When H4 In1 K1 O4 (C2) is calculated with DFT-r2SCAN, the energy relative to competing phases is 23 meV atom⁻¹.
We ran r2SCAN+rVV10 on CsCrBr3 (C2/c) and found that its theoretical band gap is 0.8 eV.
We ran DFT-PBEsol on NaAuTe (P63/mmc) and found that its elastic modulus C44 is 6.39 GPa, its Hill-averaged Poisson ratio is 0.333, its speed of sound (longitudinal, polycrystalline) is 2.713 km s⁻¹, its aggregate shear-wave velocity V_S is 1.357 km s⁻¹ and its θ_D from the mean sound velocity is 152.9 K.
We ran DFT-r2SCAN on rubidium cadmium trifluoride (P6_3mc) and found that its crystallographic density D_x is 4.34 g/cm^3 and its cohesive energy of the solid is 3.49 eV/atom. When RbCdF3 (perovskite (cubic), Pm-3m) is measured, the density is 4.971 g/cm³ (298 K, X-ray).
When antifluorite rubidium sulphide is calculated with PW91, the conduction-band effective mass is 0.34 mₑ.
When lanthanum hexaboride (Pm-3m) is calculated with DFT-r2SCAN, the crystallographic density D_x is 4.72 g/cm^3, the energy relative to competing phases is -183 meV atom⁻¹, the cohesive energy of the solid is 6.50 eV/atom and the D(E_F) is 0.11 per eV per atom. As measured, it has a density of 4.61 g/cm³ (288 K) and a cohesive energy of 6.249 eV per atom (atomisation enthalpy at 298 K, laser-induced fluorescence).
When zinc-blende cadmium selenide (ε_biax = +2.4% in the (111) plane) is calculated with DFT-PBEsol, the softest optical mode frequency at q = 0 (negative if unstable) is 158.8 cm-1, the Tr(κ_L)/3 at 300 K is 8.721 W/m·K, the lattice thermal conductivity perpendicular to the c axis at 300 K is 8.881 W/m·K, the lattice thermal conductivity in the c direction at 300 K is 8.400 W/m·K and the average κ_L at 300 K (isotopically pure) is 8.973 W/m·K. Experiment gives CdSe (hexagonal, P63mc) a thermal conductivity of 6.9 W/(m K) (single crystal, along c, undoped). Experiment gives unstrained CdSe (P63mc) a thermal conductivity of 7.2 W/(m K) (polycrystal, 295 K, less the electrons' part, laser flash). Experiment gives unstrained CdSe (hexagonal, point group 6mm, P63mc) a thermal conductivity of 6.2 W/(m K) (single crystal, in the basal plane, 293 K).
When Li2 S3 Ti1 (Fddd) is calculated with DFT-HSE06, the theoretical smallest direct band-gap energy E_g,dir is 1.59 eV.
We ran DFT-HSE06 on caesium oxide (R-3m) and found that its cell volume per atom is 37 Å³/atom. In experiments on it, the volume is 33.10 Å³/atom (diffraction).
We ran DFT-r2SCAN on Nb6Cu5Ga2 (P212121) and found that its cell volume per atom is 15 Å³/atom.
We ran DFT-PBEsol on Cu2 Mo1 Ru1 (P4/mmm) (with the lattice vectors of Ti2MoRu) and found that its density of electronic states g(E) within roughly 0.2 eV on either side of the Fermi level is 1.014 states/eV per atom, its avg. Fermi velocity v_F is 3.417 10⁵ m/s, its intraband plasma frequency ω_p (isotropic average) is 5.409 eV, its in-plane Drude plasma frequency is 5.749 eV, its ħω_p,c is 4.657 eV and its mean ρ_0 × λ over crystal directions is 7.189 10⁻¹⁶ Ω m².
When Cu2 Ga1 Li1 (Fm-3m) is calculated with DFT-r2SCAN, the spin polarization P of the electric current (P < 0 for minority spin) is 0.0 %, the smallest unscreened plasma frequency for any polarisation direction is 8.89 eV, the maximum plasma frequency over all directions is 8.89 eV, the resistivity × mean free path (ρλ) is 7.5 10⁻¹⁶ Ω m², the ρλ along the best axis is 7.5 10⁻¹⁶ Ω m² and the resistivity times electron mean free path along the axis where the product is largest is 7.5 10⁻¹⁶ Ω m².
When LuHBr2 (P63/mmc) is calculated with DFT-PBE, the crystallographic density D_x is 5.67 g/cm^3, the energy relative to competing phases is -8 meV atom⁻¹ and the cohesive energy of the solid is 3.75 eV/atom.
When Na2PdS2 (C2/m) is calculated with r2SCAN+rVV10, the net spin moment is 0.0 μB per atom.
We ran r2SCAN+rVV10, from the optical spectrum on Nb1 Sb1 Sn1 (Fmmm) and found that its Drude plasma frequency is 2.98 eV.
We ran r2SCAN+U fit to orders on F4 Ni1 Rb1 (P4/mbm) and found that its Weiss temperature θ from a fit to spin-configuration energies is -93 K.
We ran G0W0 from r2SCAN (with r2SCAN's spin-orbit coupling added) on Nb1 S4 Tl3 (I-43m) and found that its theoretical minimum direct band gap (G0W0+SOC) is 3.21 eV and its lowest direct bandgap relative to the fundamental bandgap (one-shot GW with spin-orbit interaction) is 0.25 eV.
When Al1 H1 Te1 (Pmn2_1) is calculated with the Bethe-Salpeter equation (on r2SCAN's bands), the BSE binding energy of the lowest singlet exciton is 0.307 eV and the exciton singlet–triplet splitting is 60.0 meV.
When HfOBr (P4/nmm) (no spin) is calculated with r2SCAN+rVV10, the crystallographic density D_x is 8.43 g/cm^3, the cohesive energy of the solid is 5.88 eV/atom and the D(E_F) is 0.825 per eV per atom.
We ran r2SCAN+rVV10 on Fe4 Na1 S4 (P1) and found that its crystallographic density D_x is 3.54 g/cm^3 and its cohesive energy of the solid is 4.31 eV/atom.
We ran DFT-r2SCAN on Th2GeTe (R-3m) and found that its 300 K resistivity of 8-nm-wide square nanowires calculated with the r²SCAN functional is 46.1 μΩ cm.
We ran DFT-r2SCAN on Sc3Al (P63/mmc) and found that its incompressibility is 69 GPa.
We ran r2SCAN+U on Na2 Ni3 O8 Ru1 (C2/m) and found that its heat of formation is -1.2 eV/atom.
We ran DFT-r2SCAN on Hf4MoTa5Si6 (P3) and found that its theoretical band gap is 0.0 eV.
When Cu1 Ge1 Zr1 (Pnma) is calculated with DFT-r2SCAN, the crystallographic density D_x is 7.81 g/cm^3, the energy relative to competing phases is 5 meV atom⁻¹, the cohesive energy of the solid is 5.13 eV/atom and the D(E_F) is 0.40 per eV per atom.
We ran DFT-PBE on Cu1 Nd1 O1 Te1 (P4/nmm) and found that its cell volume per atom is 20 Å³/atom.
When 2H-tin(IV) sulfide is calculated with PBE+D3(BJ), the incompressibility is 36 GPa. In the lab, SnS2 (P-3m1) shows a bulk modulus of 27.9 GPa.
When C1 Ge1 Mo2 (P6_3/mmc) is calculated with AM05, the cell volume per atom is 13 Å³/atom.
We ran DFT-r2SCAN on Ge1 Pd3 (Cmcm) and found that its crystallographic density D_x is 10.65 g/cm^3, its energy relative to competing phases is 22 meV atom⁻¹, its cohesive energy of the solid is 4.46 eV/atom and its D(E_F) is 0.36 per eV per atom.
When CsThNi4Ge4 (P4/mmm) is calculated with r2SCAN+rVV10, the cell volume per atom is 20 Å³/atom.
When Cs2NaAsO4 (P21/m) is calculated with DFT-r2SCAN, the crystallographic density D_x is 4.60 g/cm^3, the energy relative to competing phases is -24 meV atom⁻¹ and the cohesive energy of the solid is 3.97 eV/atom.
We ran PET-OMAD-S (machine-learned potential) on Pt1 Rh3 (Pm-3m) and found that its G_Hill is 160.2 GPa, its VRH Young's modulus is 407.8 GPa, its highest zone-center phonon frequency of the computed cell is 225.4 cm-1, its enthalpy of mixing ΔH_mix with respect to pure Fm-3m platinum and Fm-3m rhodium is -26.48 meV atom⁻¹, its Hill-averaged Poisson ratio is 0.272 and its speed of sound (longitudinal, polycrystalline) is 5.821 km s⁻¹.